Calculated properties

Within r²SCAN, a dilute Si solute in Y3Mg7Ru in P63/mmc (remark: it replaces Ru; with a chemical potential of -0.75 eV for the replaced atom) is found to have a dissolution energy from the elemental solute of -0.93 eV. A substitutional vanadium impurity at the Mg site in tetragonal MgCdGe2As4 in #82 (in the growth that favours it most) was studied in r²SCAN+rVV10 with HSE06 band edges (remark: further charges may be stable), where its formation energy with the Fermi level at midgap equals 1.27 eV. rhombohedral Mg3MnO4 in #166 was studied in r²SCAN+U, where its rigidity modulus equals 112 GPa and its Young's modulus equals 273 GPa. Within r²SCAN, tetragonal AuZn2Ag in #123 is found to have a reflectivity at 589 nm of 68.08 %, a real refractive index (589 nm) of 1.278, a k (589 nm) of 3.289, a real refractive index (193 nm) of 1.035 and a k (193 nm) of 1.325. orthorhombic Rb4Br3I in #65 was studied in r²SCAN (remark: doubtful), where its directional harmonic mean hole mass ⟨1/mh*⟩⁻¹ equals 1.840 mₑ. cubic YMgPt4 in #216 was studied in r²SCAN, where its bulk elastic modulus equals 177 GPa. Within r²SCAN+rVV10, triclinic C12H8MnN6O5 in #2 is found to have a DOS effective mass md* of the conduction band of 5.1 mₑ, an effective conduction band density of states (300 K) of 2.9e+20 cm⁻³, a separation between the lowest conduction band and the next one of the same spin of 0.14 eV, a density of states effective mass of holes of 18 mₑ, a VB effective density of states at room temperature of 1.9e+21 cm⁻³ and a VB1–VB2 splitting in the spin channel of the VBM of 0.13 eV. Within r²SCAN, W migration by the interstitial mechanism in Y2O3 in Ia-3 (bixbyite, charge +6) (remark: In r2SCAN a form with the displaced host atom further from the guest, or the host further rearranged, lies up to 0.9 eV below the lowest compact form) is found to have a three-dimensional migration energy of 2.08 eV. I41/amd TbAsO4(100) on P-3m1 Hf2N2S(0001) was studied in r²SCAN+rVV10 with HSE06 band edges (remark: 4f levels left out), where its valence band offset (TbAsO4 relative to Hf2N2S) equals -3.46 eV and its conduction band offset (TbAsO4 relative to Hf2N2S) equals 0.79 eV. F-43m ZnSe(110) on Cm AlGa3N4(010) [wurtzite (11-20)] was studied in r²SCAN+rVV10 with HSE06 band edges, where its valence band offset (ZnSe relative to AlGa3N4) equals 0.73 eV and its conduction band offset (ZnSe relative to AlGa3N4) equals -0.66 eV. Within r²SCAN, tetragonal SrCu6Sn2 in #123 is found to have a main component Vzz of the EFG tensor at Sr of 0.60 ×10²¹ V/m², an EFG asymmetry parameter η at the Sr site of 0.00, a magnitude of e²qQ/h at the Sr site of 4.40 MHz, a highest zero-field quadrupole resonance frequency of the Sr nuclei of 0.734 MHz, a main component Vzz of the EFG tensor at Sn of 10.7 ×10²¹ V/m² and an EFG asymmetry parameter η at the Sn site of 0.00. monoclinic Cu2HgSiTe3Se in #8 was studied in r²SCAN, where its volume equals 27 Å^3/atom. Within r²SCAN+rVV10, the NiAl(110)/Sr-terminated orthorhombic perovskite-structured SrZrO3(101) interface is found to have a separation between the metal and substrate slabs of 2.39 Å. monoclinic RaCr5Se8 in #12 was studied in r²SCAN, where its ⟨q_Bader⟩(Ra) equals 1.51 e, its ⟨q_Bader⟩(Cr) equals 1.23 e and its ⟨q_Bader⟩(Se) equals -0.96 e. N on O's site next to a vacancy of O in monoclinic HfO2 in P21/c was studied in r²SCAN, where its lowest total energy found for defects 3.56 Å apart minus that of the nearest pair in the +1 charge state equals 0.53 eV, its lowest total energy found for defects 4.03 Å apart minus that of the nearest pair in the +1 charge state equals 0.28 eV, its lowest total energy found for defects 4.17 Å apart minus that of the nearest pair in the +1 charge state equals 0.43 eV, its lowest total energy found for defects 4.26 Å apart minus that of the nearest pair in the +1 charge state equals 0.26 eV, its lowest total energy found for defects 4.61 Å apart minus that of the nearest pair in the +1 charge state equals 0.55 eV and its lowest total energy found for defects 4.72 Å apart minus that of the nearest pair in the +1 charge state equals 0.58 eV. tetragonal AgCu2TaSe4 in #111 was studied in r²SCAN+SOC, where its hole-band spin splitting equals 0.00 meV, its conduction band spin-splitting energy equals 34 meV and its coefficient α of the linear-in-k spin splitting in the conduction band equals 0.36 eV Å. orthorhombic CsYZnSe3 in #63 was studied in vdW-DF-cx, where its volume equals 29 Å^3/atom. Experiment gives CsYZnSe3 (Cmcm) a volume of 29.82 Å³/atom (153 K, diffraction). monoclinic Ag2MnF8 in #12 was studied in r²SCAN+U, where its DOS effective mass md* of the conduction band equals 12 mₑ, its effective conduction band density of states (300 K) equals 1.1e+21 cm⁻³, its separation between the lowest conduction band and the next one of the same spin equals 0.06 eV, its hole mass equals 2.9 mₑ, its density of states effective mass of holes equals 6.4 mₑ and its VB effective density of states at room temperature equals 4.1e+20 cm⁻³. Within r²SCAN, monoclinic Y6AgIn3 in #11 is found to have a main component Vzz of the EFG tensor at Ag of -4.92 ×10²¹ V/m² and an EFG asymmetry parameter η at the Ag site of 0.67. orthorhombic Y5Sc5Si6 in #38 was studied in r²SCAN, where its elastic tensor component C11 equals 155 GPa, its elastic tensor component C12 equals 26.8 GPa, its elastic tensor component C13 equals 28.0 GPa, its elastic tensor component C22 equals 191 GPa, its elastic tensor component C23 equals 51.4 GPa and its elastic tensor component C33 equals 194 GPa. Within r²SCAN+rVV10, P42/mmc PtS(100) covered by I41/amd YPO4(100), fit 2 is found to have a work of separation W_sep of 0.559 J/m2, a shortest distance across the interface of 2.36 Å and an interface dipole of -0.359 eV. Within r²SCAN, rhombohedral Sc2InS in #166 (remark: metallic, and in good metals electrons carry most of the heat) is found to have a κe (Wiedemann–Franz, 300 K) of 25 W/m·K, a Pugh ratio (K/G) of 1.77, a compressional wave velocity of 5.51 km s⁻¹, a sound velocity vT (shear mode) of 3.13 km s⁻¹, an average acoustic velocity of 3.48 km s⁻¹, a TD of 376 K and a minimum lattice thermal conductivity κ_min of 0.86 W/m·K. Holes in Ag3WO3F3 in R3 was studied in r²SCAN+SOC, where its thermopower at 900 K for a doping level of 1e+18 cm⁻³ equals 814 uV/K, its thermopower at 900 K for a doping level of 1e+19 cm⁻³ equals 616 uV/K, its thermopower at 900 K for a doping level of 1e+20 cm⁻³ equals 418 uV/K and its thermopower at 900 K for a doping level of 1e+21 cm⁻³ equals 218 uV/K. Within BLYP, rhombohedral LaAuO2 in #166 (+1% biaxial strain in the (0001) plane) is found to have a minimum optical phonon frequency ω_min at the Γ point (imaginary modes negative) of 76.92 cm⁻¹. Within r²SCAN+rVV10, monoclinic Ba2HgSbP in #11 is found to have a DOS effective mass md* of the conduction band of 1.7 mₑ, an effective conduction band density of states (300 K) of 5.7e+19 cm⁻³, a spacing of the two lowest CBs of 0.00 eV, a hole mass of 0.18 mₑ, a density of states effective mass of holes of 0.31 mₑ and a VB effective density of states at room temperature of 4.4e+18 cm⁻³. tetragonal TiNbPd in #129 was studied in r²SCAN, where its product of resistivity and electron mean free path along the least favourable axis equals 15.9 ×10⁻¹⁶ Ω m². Within r²SCAN, BaZnGaGe2 in I-4m2 is found to have a ⟨q_Bader⟩(Ba) of 1.26 e, a ⟨q_Bader⟩(Zn) of 0.08 e, a ⟨q_Bader⟩(Ga) of -0.02 e and a ⟨q_Bader⟩(Ge) of -0.66 e. CaCoGa2 in R-3m was studied in r²SCAN, where its magnitude of e²qQ/h at the Co site equals 44.4 MHz, its highest zero-field quadrupole resonance frequency of the Co nuclei equals 9.42 MHz, its main component Vzz of the EFG tensor at Ga equals 9.76 ×10²¹ V/m², its EFG asymmetry parameter η at the Ga site equals 0.03, its magnitude of e²qQ/h at the Ga site equals 40.3 MHz and its highest zero-field quadrupole resonance frequency of the Ga nuclei equals 20.2 MHz. Within r²SCAN, K3LiIrO4 in C2/c (at 300 K) is found to have a wavenumber below which modes carry 50% of the heat in a polycrystal with 100 nm grains of 52 cm⁻¹ and a wavenumber below which modes carry 90% of the heat in a polycrystal with 100 nm grains of 237 cm⁻¹. Within r²SCAN, hexagonal Nb2RuAl3 in #194 is found to have a ⟨q_Bader⟩(Nb) of 0.60 e, a ⟨q_Bader⟩(Ru) of -3.81 e and a ⟨q_Bader⟩(Al) of 0.87 e. rhombohedral RbAtF2 in #166 was studied in r²SCAN, where its basal-plane hole effective mass equals 1.6 mₑ and its hole effective mass along [001] equals 31 mₑ. Within r²SCAN+rVV10 with HSE06 band edges, Te on As's site in zinc-blende InAs in F-43m (in the growth that favours it most) is found to have a formation energy with the Fermi level at midgap of -0.22 eV.